Computed values

formula; symmetry; case; theory; remark; result; experimental value
CsHoCdTe3; Cmcm; -; r2SCAN+rVV10; -; "calculated density 5.97 g/cc; ΔE vs. competing phases -19 meV/atom"; density 5.977 g/cm³ (orthorhombic, X-ray density)
Na3HfV2Se6; C2/m; -; DFT-r2SCAN; -; absolute value of the spin moment μS at the V site (SOC included) 2.15 Bohr magnetons; -
RbAgS; P63/mmc; -; GW (G₀W₀@HSE06); -; calculated band gap 1.6 eV; -
Mg2CdZnS4; I-42m; Li on Cd's site; r2SCAN with HSE06 band edges; further charges may be stable; "E_ZPL (electron capture, initial charge 0) 2.59 eV; Franck–Condon relaxation energy on electron trapping by the 0 charge state 0.68 eV; mean phonon energy Eph for capture of an electron by the 0 charge state 30 meV; lower-bound estimate of the Huang–Rhys parameter S for electron trapping in charge state 0 22.7; classical energy barrier to non-radiative electron capture by the defect in charge state 0 1.34 eV; PL band maximum ħω_max for radiative capture of a CBM electron in charge state 0 1.91 eV"; -
Ag3InGa2; Pmmn; -; DFT-r2SCAN; -; "Ag–Ga nearest-neighbor distance 2.74 angstrom; Ag–In nearest-neighbor distance 2.78 angstrom"; -
Rb2Pu3S6; C2/m; -; r2SCAN+rVV10; -; "energy above hull (E_hull) 9 meV/atom; cohesion energy 4.76 eV per atom; calculated density 5.47 g/cc; E_form (SOC) -1.913 eV per atom"; -
AcFeTcO6; P312; -; r2SCAN+U; -; "energy above hull (E_hull) 62 meV/atom; calculated density 6.35 g/cc; E_form (SOC) -2.263 eV per atom"; -
NiIrCu2; C2/m; -; DFT-r2SCAN; -; N(EF) 0.76 per eV per atom; -
Na2LiSc3Se6; C2/m; -; DFT-HSE06; -; calculated band gap 2.2 eV; -
Eu2Re6S11; R-3c; -; DFT-r2SCAN; -; cell volume per atom 20 Å3/atom; volume 19.55 Å³/atom (diffraction)
Pt(NH3)4Cl2; I4/mmm; -; r2SCAN+rVV10; -; E_form -0.5 eV per atom; (Pt(NH3)4)Cl2 (phase not stated): formation enthalpy -728 kJ/mol (298.15 K)
RbRa4O5; C2/m; -; DFT-r2SCAN; -; N(EF) 0.37 per eV per atom; -
Al2AsP; I-42d; -; DFT-r2SCAN; signs depend on the cell's orientation; "d14 0.5 pC/N; d36 0.5 pC/N"; -
purple plague (AuAl2); Fm-3m; Mg substituting for Al, 1 in 32; r2SCAN+SOC; doubtful; electronic density of states near the Fermi level (within about 0.4 eV) 0.310 states/eV per atom; -
Ga2Al2AsSb3; C2; neutral antisite Ga on the As sublattice (Ga_As), 32-atom cell; DFT (LDA); -; calculated energy separation between the highest filled and lowest empty states 0.000 eV; -
V4Co5Sb5; I-4; at 300 K; DFT-r2SCAN; -; "lattice thermal conductivity along the a axis 12 W/m·K; κL along b 12 W/m·K; κ_lat (c axis) 14 W/m·K"; -
CoNi2CuPt; C2; -; SOGGA; doubtful: it includes the strain energy of another functional's geometry; mixing enthalpy with respect to Imm2 CoNi2Cu2 and Imm2 CoNi2Pt2 -12.41 meV/atom; -
Y3GaC; Pm-3m; electrons; r2SCAN with spin–orbit coupling; The undoped crystal's own electrons and holes change the coefficient by 10 μV/K or more up to 10²⁰ per cm³ at 300 K, up to 10²⁰ at 600 K and up to 10²¹ at 900 K, and the second set's often at heavier doping and lower temperature too. Those values hang on the overlap, and on giving electrons and holes the same relaxation time. r2SCAN can close a real gap. HSE06 gives these bands no gap; "thermoelectric power at 600 K and a carrier density of 1e+18 cm⁻³ -21 uV/K; thermoelectric power at 600 K and a carrier density of 1e+19 cm⁻³ -24 uV/K; thermoelectric power at 600 K and a carrier density of 1e+20 cm⁻³ -51 uV/K; thermoelectric power at 600 K and a carrier density of 1e+21 cm⁻³ -71 uV/K"; -
Pm-3m MgAg(100) on Pnma LaYO3(100); -; -; r2SCAN+rVV10 with HSE06 band edges; this method failed a lab check: a barrier's change between two metals on one substrate; "barrier height ΦBn 1.92 eV; barrier height ΦBp 4.43 eV"; -
hexagonal gallium(II) sulfide; -; +2.25% uniaxial strain along [0001]; r2SCAN+D3(BJ); without LO-TO splitting; highest Γ-point phonon frequency 369 cm⁻¹; unstrained GaS (β, P63/mmc): highest zone-centre phonon 360.7 cm⁻¹ (293 K, A1g, Raman-active modes, Raman scattering)
ZrBrCl2; Amm2; -; r2SCAN+rVV10; -; "energy above hull (E_hull) 12 meV/atom; cohesion energy 4.45 eV per atom; calculated density 3.57 g/cc"; -
FePdAu2; P4/mmm; -; DFT-r2SCAN; -; "volume magnetization μ0M 0.63 T; spin polarisation at the Fermi level -36 %"; -
ScHf2Cu4Si4; Immm; -; DFT-r2SCAN; -; "Cu–Si nearest-neighbor distance 2.34 angstrom; Sc–Si nearest-neighbor distance 2.78 angstrom; Hf–Si nearest-neighbor distance 2.80 angstrom"; -
Sr2YSnO6; P21/c; -; DFT-r2SCAN; -; "principal component of the electric field gradient at the strontium site -4.04 ×10²¹ V/m²; asymmetry parameter of the electric field gradient at Sr 0.12; Sr quadrupolar coupling constant CQ (absolute value) 29.8 MHz; Sr NQR frequency ν_NQR (highest line) 4.96 MHz; principal component of the electric field gradient at the yttrium site 2.24 ×10²¹ V/m²; asymmetry parameter of the electric field gradient at Y 0.83"; -
Bi5SiS4; I4/m; -; DFT-r2SCAN; -; cell volume per atom 26 Å3/atom; -
SmCuP2; I4/mmm; n-type conduction; r2SCAN with spin–orbit coupling; The undoped crystal's own electrons and holes change the coefficient by 10 μV/K or more up to 10²¹ per cm³ at 300 K, up to 10²¹ at 600 K and up to 10²¹ at 900 K, and the second set's often at heavier doping and lower temperature too. Those values, of which some even have their sign reversed, hang on the overlap, and on giving electrons and holes the same relaxation time. r2SCAN can close a real gap. In the DFT code and without spin-orbit coupling, HSE06 gives these bands no gap; "thermoelectric power at 600 K and a carrier density of 1e+18 cm⁻³ -5 uV/K; thermoelectric power at 600 K and a carrier density of 1e+19 cm⁻³ -5 uV/K; thermoelectric power at 600 K and a carrier density of 1e+20 cm⁻³ -4 uV/K; thermoelectric power at 600 K and a carrier density of 1e+21 cm⁻³ 2 uV/K"; -
C3H6BiN9O; P21/c; -; r2SCAN+rVV10; -; "C11 32.9 GPa; C12 14.8 GPa; C13 11.3 GPa; C22 31.3 GPa; C23 12.0 GPa; C33 44.3 GPa"; -
La4Cu4O4Se3S; P4mm; -; DFT-r2SCAN; -; heat capacity per unit mass at constant volume and 298 K 0.319 kJ/(kg K); -
Sn5C2Si3; R3m; -; DFT-r2SCAN; -; electronic density of states near the Fermi level (within about 0.2 eV) 0.283 states/eV per atom; -
GeF2 (011) (P212121) with a VB (010) (Cmcm) overlayer; -; -; r2SCAN+rVV10; this method failed a lab check: work of separation; work of interfacial separation 2.27 J m-2; -
LaScSe2; R3m; -; DFT-PBEsol; -; "elastic stiffness c13 65.97 GPa; elastic stiffness c33 134.8 GPa; elastic stiffness c44 64.86 GPa; ħω_p (directional average) 2.463 eV; ρ0λ averaged over transport directions 32.60 10⁻¹⁶ Ω m²; ab-plane ρ × λ 29.60 10⁻¹⁶ Ω m²"; -
IrPtSn4; P4/mmm; +1.6% biaxial strain in the (001) plane, other dimensions held; SG4; -; wavenumber of the lowest-lying optical phonon at the Brillouin zone centre (negative if imaginary) 81.10 cm⁻¹; -